crystal  space group  system  functional  remark  result  measured
tetragonal FeNi6Ge  #123  -  DFT (PBEsol)  -  lattice parameter a 3.514 Å; cell length c 6.999 Å; ρ_calc 9.236 g cm⁻³; mean nearest-neighbour distance 2.465 Å; shortest Ge–X distance (X in the first shell) 2.485 Å; distance from germanium to the furthest atom in its first coordination sphere 2.501 Å  -
monoclinic Bi2MoO6  #14  -  RPBE  it relaxed far from the starting structure  lattice parameter a 18.905 Å; lattice parameter b 25.197 Å; cell length c 6.123 Å; unit cell parameter beta 81.24 °  -
orthorhombic ordered InP0.25As0.25Sb0.5  #39  -  DFT (r2SCAN)  -  lattice parameter a 8.902 Å; lattice parameter b 8.880 Å; cell length c 12.51 Å; ρ_calc 5.433 g cm⁻³; mean nearest-neighbour distance 2.656 Å; shortest As–X distance (X in the first shell) 2.642 Å  -
tetragonal Co2HfSi2  #139  Li(Hf), 1/5 substitution  DFT (r2SCAN)  -  lattice parameter a 3.707 Å; cell length c 9.533 Å; doped-site bond distance d_avg, averaged over the 16 nearest neighbours 2.945 Å; change in average atomic volume 0.268 %  -
orthorhombic MnFe3B4  #25  Ru(Fe) (site 3 of 3), 1/12 substitution  DFT (PBEsol)  -  lattice parameter a 2.882 Å; lattice parameter b 2.956 Å; cell length c 7.472 Å; doped-site bond distance d_avg, averaged over the 7 nearest neighbours 2.188 Å; change in average atomic volume 1.793 %  -
rhombohedral ordered Cd0.4Hg0.6S  #160  +1.2% strain applied along the [1-100] axis  hybrid DFT (HSE06)  -  lattice parameter a 4.216 Å; cell length c 51.05 Å; ρ_calc 6.315 g cm⁻³; mean nearest-neighbour distance 2.561 Å; shortest Hg–X distance (X in the first shell) 2.567 Å; distance from mercury to the furthest atom in its first coordination sphere 2.572 Å  -
monoclinic Au2CuSn4  #12  pressurized to 2 GPa  DFT (r2SCAN)  -  lattice parameter a 12.68 Å; lattice parameter b 4.149 Å; cell length c 7.020 Å; ρ_calc 10.07 g cm⁻³; mean nearest-neighbour distance 2.677 Å; shortest Sn–X distance (X in the first shell) 2.686 Å  -
PtPdNi2  -  thin film exposing the (11-20) face, around 8 Å in thickness  DFT (PBEsol)  -  lattice parameter a 4.620 Å; lattice parameter b 8.499 Å; mean nearest-neighbour distance 2.497 Å; separation of the outermost nuclei along the surface normal 6.700 Å  -
hexagonal InGaS3  #169  -  hybrid DFT (HSE06)  -  lattice parameter a 6.788 Å; cell length c 18.14 Å; ρ_calc 3.865 g cm⁻³; mean nearest-neighbour distance 2.312 Å; shortest In–X distance (X in the first shell) 2.492 Å; distance from indium to the furthest atom in its first coordination sphere 2.692 Å  a = 6.631, c = 17.929 Å (single crystal, 100 K, single-crystal X-ray diffraction)
monoclinic ZrAl3  #12  Sc(Zr), 1/8 substitution  DFT (r2SCAN)  -  lattice parameter a 5.656 Å; lattice parameter b 5.657 Å; cell length c 9.058 Å; doped-site bond distance d_avg, averaged over the 12 nearest neighbours 2.898 Å; change in average atomic volume 0.078 %  -
ScZrRh2  Fm-3m  -  DFT (r2SCAN)  -  lattice parameter a 6.498 Å  -
BaNd2ZnO5  I4/mcm  -  PBE0  -  lattice parameter a 6.762 Å; cell length c 11.557 Å  a = 6.775, c = 11.548 Å (diffraction)
rhombohedral TaSe2  #166  -  r2SCAN+D3(BJ)  -  lattice parameter a 3.482 Å; cell length c 19.25 Å; ρ_calc 8.352 g cm⁻³; mean nearest-neighbour distance 2.592 Å; average bond length from Se to its 3 closest atoms 2.592 Å  a = 3.428, c = 19.1 Å (3R, phase reported at Ta excess x 0.03-0.25), density = 8.593 g/cm³ (CdCl2 type, powder, X-ray density)
trigonal Al3PAs2  #156  pressurized to 3 GPa  DFT (r2SCAN)  -  lattice parameter a 3.920 Å; cell length c 9.603 Å; ρ_calc 3.402 g cm⁻³; mean nearest-neighbour distance 2.385 Å; shortest P–X distance (X in the first shell) 2.346 Å; distance from phosphorus to the furthest atom in its first coordination sphere 2.379 Å  -
TiTaWMo  Pm  -  DFT (r2SCAN)  -  lattice parameter a 2.806 Å; lattice parameter b 4.530 Å; cell length c 5.255 Å; ρ_calc 12.89 g cm⁻³; mean nearest-neighbour distance 2.720 Å; cell angle beta (conventional cell) 101.2 °  -
orthorhombic Na2Ga2GeS6  #43  -  r2SCAN0  -  lattice parameter a 12.539 Å; lattice parameter b 22.583 Å; cell length c 7.321 Å  a = 12.405, b = 22.73, c = 7.274 Å (single crystal, 293 K, single-crystal X-ray diffraction, on the paper's own axes)
Sc2HfCo3  P4/mmm  -  DFT (r2SCAN)  -  lattice parameter a 3.148 Å; cell length c 9.460 Å; ρ_calc 7.886 g cm⁻³; mean nearest-neighbour distance 2.705 Å; average bond length from Hf to its 8 closest atoms 2.692 Å  -
monoclinic ordered ZnS0.4Se0.2Te0.4  #8  I(S) (site 1 of 2), 1/6 substitution  DFT (r2SCAN)  -  lattice parameter a 13.60 Å; lattice parameter b 4.162 Å; cell length c 10.02 Å; doped-site bond distance d_avg, averaged over the 4 nearest neighbours 2.857 Å; change in average atomic volume 4.488 %  -
shandite Co3Sn2S2  -  -  r2SCAN+D4  -  lattice parameter a 5.338 Å; cell length c 12.964 Å  a = 5.372, c = 13.197 Å (powder neutron diffraction at room temperature)
tetragonal Al3P2Sb  #115  As(P) (site 1 of 2), 1/16 substitution  DFT (r2SCAN)  -  lattice parameter a 4.047 Å; cell length c 17.09 Å; doped-site bond distance d_avg, averaged over the 4 nearest neighbours 2.472 Å; change in average atomic volume 0.446 %  -
cubic Hf4Ag3AuCu16  #215  -  DFT (r2SCAN)  -  lattice parameter a 6.897 Å; ρ_calc 11.39 g cm⁻³; mean nearest-neighbour distance 2.572 Å; shortest Cu–X distance (X in the first shell) 2.430 Å; distance from copper to the furthest atom in its first coordination sphere 2.454 Å  -
monoclinic ordered Zr0.5Ti1.5CoNiGe2  #6  pressurized to 4.5 GPa  DFT (r2SCAN)  -  lattice parameter a 6.260 Å; lattice parameter b 3.739 Å; cell length c 7.052 Å; ρ_calc 7.650 g cm⁻³; mean nearest-neighbour distance 2.430 Å; shortest Ge–X distance (X in the first shell) 2.323 Å  -
tetragonal MnFe2PtNi2  #99  -  DFT (PBEsol)  doubtful  lattice parameter a 2.617 Å; cell length c 10.46 Å; ρ_calc 11.11 g cm⁻³; mean nearest-neighbour distance 2.504 Å; shortest Pt–X distance (X in the first shell) 2.617 Å; distance from platinum to the furthest atom in its first coordination sphere 2.682 Å  -
tetragonal ordered Ta7W0.5Mo0.5  #123  -  DFT (r2SCAN)  -  lattice parameter a 6.568 Å; cell length c 6.574 Å  -
YGa6Al  P4/mmm  -  DFT (r2SCAN)  -  lattice parameter a 6.122 Å; cell length c 3.925 Å  -
tetragonal InB3P2Sb2  #115  -  DFT (r2SCAN)  -  lattice parameter a 3.659 Å; cell length c 10.79 Å; ρ_calc 5.205 g cm⁻³; mean nearest-neighbour distance 2.208 Å  -
orthorhombic ordered KTa0.5Nb0.5O3  #44  +1% biaxial strain parallel to (010)  DFT (r2SCAN)  -  lattice parameter a 5.733 Å; lattice parameter b 7.921 Å; cell length c 5.745 Å; ρ_calc 5.704 g cm⁻³; mean nearest-neighbour distance 2.084 Å; shortest O–X distance (X in the first shell) 1.892 Å  -
tetragonal Ti2Nb2MoNi  #99  -3% biaxial strain parallel to (110)  DFT (r2SCAN)  -  lattice parameter a 3.164 Å; cell length c 9.292 Å; ρ_calc 7.806 g cm⁻³; mean nearest-neighbour distance 2.618 Å; shortest Nb–X distance (X in the first shell) 2.595 Å; distance from niobium to the furthest atom in its first coordination sphere 3.249 Å  -
trigonal VWCN  #156  +1.6% strain applied along the [11-20] axis  DFT (r2SCAN)  -  lattice parameter a 2.840 Å; cell length c 5.478 Å; ρ_calc 11.20 g cm⁻³; mean nearest-neighbour distance 2.124 Å; shortest N–X distance (X in the first shell) 2.129 Å; distance from nitrogen to the furthest atom in its first coordination sphere 2.163 Å  -
PtOF2  -  Cl(F) (2-fold site) in a sheet, 1/16 substitution  hybrid DFT (HSE06)  -  lattice parameter a 4.940 Å; lattice parameter b 4.988 Å; separation of the outermost nuclei along the surface normal 5.755 Å; doped-site bond distance d_avg, averaged over the 2 nearest neighbours 2.272 Å; relative change in area per atom 1.373 %  -
alamosite (PbSiO3)  -  -  DFT (PBE)  -  lattice parameter a 11.411 Å; lattice parameter b 7.182 Å; cell length c 13.252 Å; unit cell parameter beta 119.54 °  a = 11.195, b = 7.037 Å (single crystal, single-crystal X-ray diffraction, on the paper's own axes)
orthorhombic RuPd5GeSi2  #38  -  DFT (r2SCAN)  -  lattice parameter a 3.705 Å; lattice parameter b 11.17 Å; cell length c 6.306 Å; ρ_calc 9.697 g cm⁻³; mean nearest-neighbour distance 2.424 Å; shortest interatomic distance 2.320 Å  -